- CsAlSiO4 (Pna21, 28 atoms per cell, single crystal, single-crystal X-ray diffraction): unit cell volume (measured) 454.1 Å³
- VO2 (P42/mnm, Z = 2, cell with a = b): unit cell volume (measured) 59.36 Å³
- BSBr (P21/c, Z = 12, diffraction): unit cell volume (measured) 939.4 Å³
- C5H7N5Cl2 (Pnma, Z = 4, 150 K, diffraction): unit cell volume (measured) 815.6 Å³
- Ce3Al12Ru4 (P63/mmc, 38 atoms per cell, diffraction): unit cell volume (measured) 651.4 Å³
- Ag3AsS4 (Pmn21, Z = 2, diffraction): unit cell volume (measured) 357.2 Å³
- NdInAu2 (Fm-3m, 16 atoms per cell): unit cell volume (measured) 347.4 Å³
- GdAl3Pb2O8 (Pn-3m, Z = 4, diffraction): unit cell volume (measured) 842.5 Å³
- ReH4NO4 (I41/a, Z = 4, 80 K, diffraction): unit cell volume (measured) 447.3 Å³
- Rb3V2Br9 (P63/mmc, 28 atoms per cell, single crystal, 296 K, single-crystal X-ray diffraction): unit cell volume (measured) 881.9 Å³
- Bi (rhombohedral, R-3m, 6 atoms per cell, 298 K, hexagonal axes): unit cell volume (measured) 212.3 Å³
- Mg6Ni16Ge7 (Mg6Cu16Si7 type, Fm-3m, Z = 4, x-ray diffraction): unit cell volume (measured) 1534 Å³
- Ag2O3 (Fdd2, 40 atoms per cell, diffraction): unit cell volume (measured) 494.6 Å³
- C10H8N2OS2 (P-1, Z = 2, 293 K, diffraction): unit cell volume (measured) 519.5 Å³
- ZnH8S2N2O8 (P212121, Z = 4, 293 K, diffraction): unit cell volume (measured) 844.7 Å³
- NdOF (Pnma, 12 atoms per cell, single crystal, single-crystal X-ray diffraction): unit cell volume (measured) 168.9 Å³
- KCa(FeAs)4 (P4/mmm, 10 atoms per cell, 295 K, X-ray diffraction): unit cell volume (measured) 192.6 Å³
- LiIO3 (P42/n, 40 atoms per cell, diffraction): unit cell volume (measured) 583.2 Å³
- Au (Fm-3m, 4 atoms per cell, 298 K): unit cell volume (measured) 67.87 Å³
- Ag2MoO4 (spinel (H1_1), Fd-3m, Z = 8): unit cell volume (measured) 807.5 Å³
- La2Be2GeO7 (P-421m, Z = 2, diffraction): unit cell volume (measured) 294.2 Å³
- Mn(AsO3)2 (P-31m, Z = 1, neutron powder diffraction): unit cell volume (measured) 93.45 Å³
- BaSm2ZnO5 (Pnma, 36 atoms per cell, powder X-ray Rietveld refinement): unit cell volume (measured) 527.1 Å³
- W (β-W (A15), Pm-3n, 8 atoms per cell): unit cell volume (measured) 128.9 Å³